P substituting for S in 1T-HfS2 (P-3m1, #164) was studied in HSE06, where its transition level above valence band (0/-1) equals 0.60 eV and its transition level below conduction band (0/-1) equals 1.28 eV.

Within r2SCAN+D3(BJ)-ATM, a neutral Ge vacancy (site 1 of 2) in HfTiGe2O8 (Imm2, #44) (24-atom host supercell) is found to have a net spin moment of the cell of 1.956 μB and a largest spin moment on one atom of 0.615 μB.

amorphous Sb20Te80 was studied in a learned potential, where its density equals 6.080 g/cm³, its number density equals 28.958 atoms/nm³ and its mean coordination equals 3.066.

Within HSE06, MoCo2 (Cmcm, #63) is found to have a calculated band gap of 0.00 eV.

VSe5 (Cmcm) was studied in r2SCAN+rVV10, where its magnetic moment equals 0.00 μB per atom.

CsNa2MnO4 (I-42m, #121) was studied in r2SCAN+U, where its Curie Weiss temperature equals -7.3 K.

Sr4Bi3F17 (P1) was studied in r2SCAN shifted to the HSE06 gap, where its refractive index at long wavelengths equals 1.67, its electronic permittivity equals 2.78, its refractive index at 589 nm equals 1.69, its birefringence at long wavelengths equals 0.004, its birefringence at 589 nm equals 0.004 and its Abbe number equals 51.

Within LDA, AlN (F-43m) (+1.2% shear strain between [001] and [110]) (remark: without LO-TO splitting) is found to have a highest zone-center phonon of 669 cm⁻¹. When AlN (F-43m) is measured, the highest zone-centre phonon is 646 cm⁻¹ (film, infrared spectroscopic ellipsometry).